At the r²SCAN+rVV10 level, Rb<sub>2</sub>SeBr<sub>6</sub> [Fm-3m, no. 225] shows a V/N of 32 Å^3/atom. According to PET-MAD-S 1.6 (machine-learned potential), MgGa [C2/m] (-0.8% uniaxial strain along [001]) has a V/N of 19 Å^3/atom. Experimentally, unstrained MgGa (I41/a) has a volume of 19.16 Å³/atom (diffraction). At the MACE-MPA-0+D3(BJ) (machine-learned potential) level, Cs<sub>2</sub>Rb<sub>2</sub>K<sub>3</sub>NaS<sub>4</sub> [Fmm2, no. 42] shows a V/N of 33 Å^3/atom. According to PET-OMat-S (machine-learned potential), TaMoNiAl9 [R3] (at 5 GPa) has a V/N of 15 Å^3/atom. At the MS-PBEl level, Zr2MoAu [Fm-3m] (+1% biaxial strain in the (001) plane) shows a V/N of 19 Å^3/atom. According to r2SCAN, Pd3Pt3GeSb2 [P-62m] has a V/N of 17 Å^3/atom. At the r2SCAN level, Zn<sub>2</sub>In<sub>2</sub>O<sub>5</sub> [R3m, no. 160] shows a V/N of 13 Å^3/atom. At the r2SCAN level, Y3CoSn2 [Pnma] shows a V/N of 26 Å^3/atom. According to LDA, Fe<sub>3</sub>Ga [Immm, no. 71] has a V/N of 11 Å^3/atom. Experimentally, Fe3Ga (Pm-3m) has a volume of 12.67 Å³/atom (diffraction). At the r2SCAN level, MgS [Pmmn, no. 59] shows a V/N of 24 Å^3/atom. As measured, MgS (Fm-3m) has a volume of 17.61 Å³/atom (diffraction). At the rev-vdW-DF2 level, SbS2 [C2/m] (started as C2/m) shows a V/N of 23 Å^3/atom. At the r2SCAN level, Cu<sub>3</sub>MoO<sub>3</sub> [Cmmm, no. 65] shows a V/N of 13 Å^3/atom.